| compound | space group | system | method | calculated band gap [eV] | lab value |
|---|---|---|---|---|---|
| Cu3Ag2Mo3 | Amm2 | in the Mo3Rh2Cu3 lattice | HSE06 | 0.00 | - |
| CaTl2Bi | P4/mmm | - | r²SCAN+rVV10 | 0.00 | - |
| C10H6Te2 | P-1 | - | HSE06+D3 | 2.78 | - |
| Pd2Ir | I4/mmm | under an applied pressure of 4 GPa | WC | 0.00 | - |
| ThNBr | P4/nmm | - | PBEsol+SOC | 2.35 | - |
| Ti5P2Te4 | R-3m | - | HSE06 | 0.00 | - |
| RuNiLaSrO6 | Pc | - | HSE06 | 2.65 | - |
| C15H12BrNO2S | P-1 | - | HSE06 | 2.96 | - |
| Cd2GeSe4 | I-42m | - | HSE06 | 2.30 | - |
| CuNiCoFeO4 | P21/c | - | r²SCAN+U | 1.31 | - |
| Pd2TiTe3 | P21/m | - | HSE06 | 0.00 | - |
| Bi3YO2S4 | Cm | - | HSE06 | 2.24 | - |
| Ta2ZnN4 | Fd-3m | - | HSE06 | 1.13 | - |
| VSc2PO8 | I-4m2 | superlattice with 1/1 periodicity | M11 | 10.31 | ScV0.5P0.5O4 (alloy, I41/amd): band gap 3.46 eV (295 K, diffuse reflectance) |
| Cd2HgCs3F9 | P-3m1 | - | HSE06 | 4.09 | - |
| BaSr2MoSe6 | I4/mcm | - | r2SCAN | 0.39 | - |